Task: estimate the DFT (r2SCAN) result for tetragonal Ca3Mg5Pd2 [#127].
Answer: mass per unit volume 3.08 g/cc, energy relative to competing phases 32 meV/atom, cohesive energy E_c 2.68 eV per atom and DOS at E_F 0.60 per eV per atom

Q: What does DFT-PBEsol give for cubic Pd (palladium) [#225]?
A: The mean atomic volume is 14.5 Å^3/atom.
When it is measured, the volume is 14.75 Å³/atom (diffraction).

Task: estimate the r²SCAN+rVV10 result for rhombohedral Sc2Cr2Se3S3 [#146].
Answer: mass per unit volume 4.30 g/cc, energy relative to competing phases 89 meV/atom and cohesive energy E_c 4.76 eV per atom

Task: estimate the HSE06@PBE result for a (100)-oriented monoclinic CsRbGa2S4 surface [#5] (17.7 Å thick).
Answer: computed VBM–CBM gap 3.60 eV

Q: What does DFT-PBEsol give for Nb2AlC MAX phase ((10-10) biaxial strain, ε = -3%)?
A: The mean atomic volume is 13.8 Å^3/atom.

Task: estimate the r²SCAN+U with independent particles and HSE06's gap result for tetragonal LiVO2 [#141] (gap: HSE06, wavelength: 589, thickness: 500).
Answer: difference in optical absorption threshold between polarizations 0.02 eV, abs. coeff. (589 nm) 0.00 per μm, maximum theoretical power conversion efficiency (PCE) of a solar absorber layer 500 nm thick 5.5 %, high-frequency dielectric constant ε_∞ in the independent-particle approximation 4.66 and V_d 6.6

Q: What does DFT (r2SCAN) give for Na2InBi [P4/mmm]?
A: The mass per unit volume is 5.68 g/cc, the cohesive energy E_c is 2.01 eV per atom and the DOS at E_F is 0.32 per eV per atom.

Q: What does DFT (r2SCAN) give for monoclinic SbSeI (antimony selenoiodide) [#12]?
A: The mass per unit volume is 5.00 g/cc, the energy relative to competing phases is 13 meV/atom and the cohesive energy E_c is 2.46 eV per atom.
In the lab, SbSeI (Pnma) shows a density of 5.88 g/cm³ (298 K, X-ray).

Q: What does DFT-PBE give for trigonal ScGaN2 [#156]?
A: The hole conductivity effective mass (directional harmonic mean) is 2.369 mₑ.

Task: estimate the r²SCAN+U fit to orders, Monte Carlo result for Co3Fe2F15 [C2/c] (transition: Néel).
Answer: Néel point from a spin-model fit to magnetic orders 383 K

Task: estimate the DFT-PBE result for KPbBiF6 [P-6].
Answer: mass per unit volume 6.67 g/cc, energy relative to competing phases 14 meV/atom and cohesive energy E_c 3.98 eV per atom

Task: estimate the DFT-PBE result for a (001)-oriented tetragonal Ba4Y3Pb4 surface [#111].
Answer: surface energy 0.29 J m-2

Task: estimate the PBE+D3(BJ) result for a 2D slab of monoclinic WMo2SnTe8 [#6] (2L).
Answer: cleavage energy E_cl 0.59 J m-2

Q: What does DFT (r2SCAN) give for monoclinic Sr2ScTaO6 [#14]?
A: The ΔE_f is -3.50 eV per atom.

Task: estimate the DFT (LDA) result for c-boron arsenide (+3% biaxial strain in (001), no Poisson relaxation).
Answer: hole conductivity effective mass (directional harmonic mean) 0.226 mₑ, strain energy E_s 25.01 meV/atom and ⟨σ_∥⟩ (tension positive) 9.476 GPa

Task: estimate the DFT (r2SCAN) result for trigonal TiCrBe4 [#164].
Answer: bulk modulus B 121 GPa

Q: What does DFT (r2SCAN) give for monoclinic Na5Bi3O10 [#12]?
A: The mass per unit volume is 5.79 g/cc, the energy relative to competing phases is 58 meV/atom and the cohesive energy E_c is 3.59 eV per atom.

Q: What does DFT-PBE give for hexagonal TaIr3B2 [#191]?
A: The mean atomic volume is 12.8 Å^3/atom.

Task: estimate the DFT (LDA) result for cubic LiInSb [#216].
Answer: mean atomic volume 26.1 Å^3/atom

Task: estimate the DFT (r2SCAN) result for trigonal AcCmO3 [#156].
Answer: largest site-resolved magnetic moment 6.26 μB, magnetization 0.00 T and energy by which FM order is favored over the best competing order -8 meV per magnetic atom

Task: estimate the DFT (r2SCAN) result for trigonal Mn7Fe2Sb8 [#156].
Answer: mass per unit volume 7.00 g/cc, energy relative to competing phases 73 meV/atom, cohesive energy E_c 3.20 eV per atom and DOS at E_F 0.48 per eV per atom

Task: estimate the PBEsol with the coupling to phonons result for SrPd2Cd2 [I4/mmm].
Answer: Sommerfeld constant γ 5.09 mJ/(mol K²)

Task: estimate the PET-OMAD-S (machine-learned potential) result for HgMgS2 [R3m].
Answer: arithmetic mean of the Voigt and Reuss shear moduli 15.28 GPa, aggregate Young's modulus Y (VRH) 42.08 GPa, stiffness matrix element C11 84.01 GPa, stiffness matrix element C12 48.48 GPa, stiffness matrix element C13 41.17 GPa and stiffness matrix element C33 82.93 GPa

Task: estimate the DFT-PBEsol result for IrCu [P-6m2].
Answer: lowest optical phonon frequency at Γ (imaginary shown as negative) 108.0 1/cm, phonon-limited in-plane resistivity ρ_ab at room temperature 17.22 μΩ-cm, phonon-limited resistivity along the c axis at room temperature 29.79 μΩ-cm, electron-phonon mass enhancement parameter λ 0.483 and electron mean free path (EMFP) at room temperature 3.715 nm